According to r2SCAN, tetragonal TiMoC in I4_1md, No. 109 has a cell volume per atom of 13 Å³ per atom.
At the r2SCAN level, tetragonal LaPtGe3 in I4mm, No. 107 shows a ρ of 9.02 g/cm³, an energy above the convex hull of competing phases of 11 meV/atom, a crystal binding energy relative to isolated atoms of 5.05 eV per atom and a N(EF) of 0.25 per eV per atom.
At the r2SCAN+rVV10 level, monoclinic K3BAs2 in C2/c, No. 15 shows a dn_avg/dP of 27.07 10⁻³ per GPa, a stress-optical constant C_max of 115.62 per TPa, a largest longitudinal-mode acousto-optic figure of merit of 53.68 10⁻¹⁵ s³/kg and a largest Brillouin scattering figure of merit n⁷p²/ρv of 929 10⁻⁹ m² s/kg.
According to r2SCAN, Ca3Al2Ge4O14 in P321 has an E_form of -2.6 eV per atom.
At the PBE level, K2ZnSb4 in I-42d (element: Sb) shows an electric field gradient Vzz at the Sb site of -31.92 10²¹ V/m², a field-gradient asymmetry (Vxx − Vyy)/Vzz at the Sb nucleus of 0.63, a nuclear quadrupole coupling constant (NQCC) of ¹²¹Sb of 419.16 MHz and a highest nuclear quadrupole resonance frequency of ¹²¹Sb of 117.83 MHz.
At the r2SCAN level, antifluorite Ir2P shows a cell volume per atom of 14 Å³ per atom. As measured, Ir2P (Fm-3m) has a volume of 14.19 Å³/atom (diffraction).
At the PBE level, half-Heusler HfRuSb shows a ρ of 10.55 g/cm³, an energy above the convex hull of competing phases of 41 meV/atom, a crystal binding energy relative to isolated atoms of 5.79 eV per atom and a N(EF) of 1.23 per eV per atom.
According to r2SCAN, tetragonal Ti4Mn4H in P4/mmm, No. 123 has a ρ of 5.86 g/cm³, a crystal binding energy relative to isolated atoms of 3.93 eV per atom and a N(EF) of 0.89 per eV per atom.
According to r2SCAN, Nb2CS MAX phase has a ρ of 6.91 g/cm³, an energy above the convex hull of competing phases of 16 meV/atom, a crystal binding energy relative to isolated atoms of 6.80 eV per atom and a N(EF) of 0.44 per eV per atom.
At the r2SCAN+U level, monoclinic Fe7O10 in C2/m, No. 12 shows a magnetic moment per atom of 0.0 Bohr magnetons per atom.
According to LDA, GaP has a cell volume per atom of 20 Å³ per atom. Experimentally, GaP (F-43m) has a volume of 20.24 Å³/atom (diffraction).
According to r2SCAN, double perovskite La2MgGeO6 has a high-frequency dielectric constant of 4.38, a lowest zone-center optical phonon frequency of 43 cm^-1, a max. Gamma-point phonon frequency (incl. LO/TO splitting) of 725 cm^-1 and an average frequency of the IR-active modes of 165 cm^-1.
At the r2SCAN level, tetragonal FeCoTlAs2 in P4/nmm, No. 129 shows a ρ of 7.71 g/cm³, a crystal binding energy relative to isolated atoms of 3.51 eV per atom and a N(EF) of 0.309 per eV per atom.
According to PBE+D3(BJ), a two-dimensional (2D) nanosheet of trigonal In2S3 in P-3m1, No. 164 (N = 3 layers) has a cleavage energy of 0.3 J m⁻².
At the HSE06 level, orthorhombic Rb2PdAs2 in Cmcm, No. 63 shows a calculated energy gap of 1.6 eV.
At the HSE06 level, tetragonal CsSb4F13 in I-4, No. 82 shows a calculated smallest direct gap of 6.32 eV.